Computed values

We ran MACE-MPA-0 (machine-learned potential) on NiAgCu6 (Pmm2) (ε_biax = +2% in the (010) plane) and found that its energy relative to the unstrained cell is 7.366 meV/atom and its mean in-plane stress, positive in tension is 4.389 GPa.
When germanium selenide (R-3m) is calculated with DFT-LDA, the lowest optical phonon at the zone centre (negative if imaginary) is 71.49 cm⁻¹.
We ran DFT (r2SCAN) on V5Si12 (C2) and found that its volume is 13.5 Å³/atom.
We ran DFT (r2SCAN) on Y2ZrIr2In3 (Amm2) and found that its theoretical band gap is 0.00 eV.
We ran DFT (r2SCAN) on ThPd2Ge2 (I4/mmm) and found that its phonon energy below which half of the resistivity at 77 K lies is 8.3 meV.
When a N dopant on an O site (N_O) in Ba2LaTaO6 (C2/m) (8j site at (0.04, 0.27, 0.31)) is calculated with r2SCAN with HSE06 band edges (remark: further charges may be stable), the unpaired electrons (charge +3) is 0.00, the unpaired electrons (charge +2) is 1, the unpaired electrons (charge +1) is 0.00 and the unpaired electrons (charge -1) is 0.00.
When Ti2ZnB2 (Cmmm) is calculated with Meep, on r2SCAN, the wire-grid extinction ratio at 365 nm is 28.3 dB and the wire-grid transmittance at 365 nm is 65 %.
We ran DFT (r2SCAN) on lacunar spinel GaMo4Se8 and found that its mean Bader basin volume (Ga) is 14.7 Å³, its mean Bader basin volume (Mo) is 14.2 Å³ and its mean Bader basin volume (Se) is 24.7 Å³.
We ran hybrid DFT (HSE06) on Li2Mn2Br7 (C2/m) and found that its sizes of the largest moments within atomic spheres (Mn) is 4.24 μB.
When CoPd4Au (Pmmm) is calculated with DFT (r2SCAN), the field gradient Vzz (Co) is -3.38 ×10²¹ V/m², the quadrupole coupling size (Co) is 34.3 MHz and the highest NQR line (Co) is 7.18 MHz.
We ran DFT (r2SCAN) on a Li dopant on a Zn site (Li_Zn) in SrAu3Zn2 (P6/mmm) (doped with 25% lithium) (remark: doubtful) and found that its density of states within about 0.4 eV of the Fermi level is 0.346 states/eV per atom.
We ran r2SCAN+rVV10 on C15H10BrClO (P-1) and found that its mean Bader basin volume (C) is 10.3 Å³, its mean Bader basin volume (H) is 6.0 Å³, its mean Bader basin volume (O) is 18.5 Å³, its mean Bader basin volume (Br) is 36.6 Å³ and its mean Bader basin volume (Cl) is 30.2 Å³.
We ran r2SCAN+rVV10 on CrSe2 (R3m) (at 600 K) and found that its lattice thermal conductivity is 13 W/(m K), its isotopically pure lattice thermal conductivity is 13 W/(m K), its lattice thermal conductivity in 100 nm grains is 8.0 W/(m K), its lattice thermal diffusivity is 6.4 mm²/s, its isochoric heat capacity is 2.01 MJ/(m³ K) and its heat capacity weighted anharmonic linewidth percent of frequency is 1.8.
We ran r2SCAN with HSE06 band edges on a Bi-site vacancy (V_Bi) in BiGaTeO6 (P312) and found that its emission width at 300 K (electron capture at charge -2) is 0.71 eV.
When MgSn5O6 (P4mm) is calculated with rev-vdW-DF2, the mean electron effective mass is 0.40 m_e.
When lithium tantalate (010) (Cmcm) (t_film = 15.1 Å) is calculated with SCAN, the theoretical band gap is 0.00 eV. As measured, bulk LiTaO3 (R3c) has a band gap of 4.7 eV.
When Cu2CdGeTe2S2 (C2) is calculated with DFT (r2SCAN), the volume is 23.9 Å³/atom.
We ran DFT (r2SCAN) on Ti3O (Cmcm) (remark: without LO-TO splitting) and found that its highest zone-center phonon frequency is 493 cm-1.
We ran r2SCAN+rVV10 on CsLiPbCl4 (P2_1/m) and found that its field gradient Vzz (Cs) is -5.33 ×10²¹ V/m², its field gradient's asymmetry (Cs) is 0.83, its quadrupole coupling size (Cs) is 0.442 MHz, its highest NQR line (Cs) is 0.088 MHz, its field gradient Vzz (Li) is -0.047 ×10²¹ V/m² and its field gradient's asymmetry (Li) is 0.49.
We ran r2SCAN+U on KCa2CeBr8 (P2/m) and found that its magnetisation is 0.027 T.
When a La dopant on an In site (La_In) in c-indium oxide (Wyckoff 24d, x = 0.28, y = 0, z = 0.25) is calculated with DD-RSH-CAM, the zero phonon line (electron capture at charge +1) is 2.46 eV, the relaxation energy (electron capture at charge +1) is 1.23 eV, the mean phonon energy (electron capture at charge +1) is 47 meV, the lower bound on the Huang Rhys factor (electron capture at charge +1) is 26.2, the classical barrier to nonradiative capture (electron capture at charge +1) is 0.30 eV and the emission peak if radiative (electron capture at charge +1) is 1.22 eV.
We ran r2SCAN+rVV10 on P-6m2 NbN(10-11) on I41/a BaMoO4(101) (remark: this method failed a lab check: work of separation) and found that its work of separation is 2.17 J/m².
We ran r2SCAN+rVV10 on Ca3RhBi2 (Pnma) and found that its states at Fermi level with spin-orbit coupling is 0.40 per eV per atom.
We ran DFT (r2SCAN) on PdPt4Cu4 (I4/mmm) and found that its formation energy is -0.11 eV/atom.
We ran DFT (r2SCAN) on Ti3Co2Cu (P4/mmm) and found that its lowest optical phonon at the zone centre (negative if imaginary) is 113.5 cm⁻¹.
We ran r2SCAN+U+rVV10 on MnInSnCl5 (C2/c) and found that its sizes of spin moments (with spin-orbit coupling, Mn) is 4.34 μB.
When Ce2OBr3 (C2/m) is calculated with r2SCAN+rVV10 shifted to the HSE06 gap, the refractive index at long wavelengths is 2.31, the electronic permittivity is 5.35, the refractive index at 589 nm is 2.00, the birefringence at long wavelengths is 0.064, the birefringence at 589 nm is 0.482 and the onset of direct absorption at 1 per μm is 1.53 eV.
We ran DFT (r2SCAN) on a neutral O-site vacancy (V_O) (site 1 of 3) in WTi3O8 (Immm) (36-atom host supercell, chemical potentials taken from the elemental phases) (remark: doubtful) and found that its formation energy is 5.61 eV.
We ran DFT (r2SCAN) on MgAu2Al3 (Pmc2_1) and found that its mean Bader basin volume (Mg) is 6.1 Å³, its mean Bader basin volume (Au) is 35.0 Å³ and its mean Bader basin volume (Al) is 9.4 Å³.
We ran DFT (r2SCAN) on CsMo6Te7 (R-3) and found that its net magnetic moment is 0.00 μB/atom.
We ran r2SCAN+U on potassium chromium trifluoride (I4/mcm) and found that its largest atomic moment is 3.10 μB, its magnetisation is 0.00 T and its lead of parallel spins over the best other order is -4 meV per magnetic atom. Experiment gives KCrF3 (monoclinic perovskite (I112/m), C2/m) an ordered moment of 3.34 μB (for Cr, 10 K, neutron powder diffraction).
When magnesium hafnate (P4mm) is calculated with DFT (r2SCAN) (remark: doubtful), the hole mass (harmonic mean over directions) is 1.736 m_e.